- Ba12P6N [R-3]: r²SCAN+rVV10 energy above hull 69 meV/atom, cohesive energy 3.81 eV/atom, states at Fermi level 0.39 per eV per atom, unenhanced Sommerfeld coefficient 17.7 mJ/(mol K²), density 4.29 g/cm³
- SrCd3O4 [R-3m]: harmonic phonons in HSE06 (as a correction to r²SCAN's) vibrational entropy at 298 K by HSE06 224.8 J/(mol K), harmonic heat capacity at 298 K by HSE06 177.6 J/(mol K), ratio of the lowest phonon gap's upper edge to its lower (1 if there is no gap) by HSE06 1, highest phonon at Γ without the LO shift by HSE06 476 cm⁻¹, most imaginary phonon (negative, or 0 if there is none) by HSE06 0 cm⁻¹, lowest optical phonon at Γ (negative if imaginary) by HSE06 69 cm⁻¹
- ordered Ba0.2Sr0.8 [C2/m]: r2SCAN energy above hull 0.0 meV/atom, cohesive energy 1.86 eV/atom, states at Fermi level 0.57 per eV per atom, unenhanced Sommerfeld coefficient 1.33 mJ/(mol K²), density 2.78 g/cm³
- Co2Te3O8 [C2/c]: a learned potential, harmonic, on a structure that the potential relaxed and DFT didn't ratio of the lowest phonon gap's upper edge to its lower (1 if there is no gap) by a learned potential 1.04, zero-point energy by a learned potential 64.4 meV per atom, vibrational entropy at 298 K by a learned potential 280 J/(mol K) [observed: standard entropy = 319.2 J/(mol K) (powder, 298.15 K, relaxation calorimetry)]